Calculated properties

formula & space group & method & result & measured \\
\hline
BaNiSn$_{3}$ & I4mm, tetragonal & DFT (PBEsol) & resistivity of a square wire of width 8 nm at 300 K 38.2 μΩ-cm & - \\
calcite LuBO$_{3}$ & R-3c, rhombohedral & PBE0 & volume 11 Å³/atom & volume 11.31 Å³/atom (diffraction) \\